{"formula": "SrTiF6", "sg": "R-3", "xc": "DFT-r2SCAN", "atomic volume [A^3/atom]": 13}
{"formula": "TaN", "sg": "P-62m, #189", "xc": "PET-MAD-S 1.6 (machine-learned potential)", "atomic volume [A^3/atom]": 11, "experiment": "volume = 11.34 Å³/atom (diffraction)"}
{"formula": "HfN", "sg": "P6_3/mmc, #194", "xc": "DFT-r2SCAN", "atomic volume [A^3/atom]": 12, "experiment": "HfN (Fm-3m): volume = 11.53 Å³/atom (diffraction)"}
{"formula": "ordered Sc0.8In0.2N", "sg": "C2/m, #12", "xc": "DFT-PBE", "atomic volume [A^3/atom]": 12}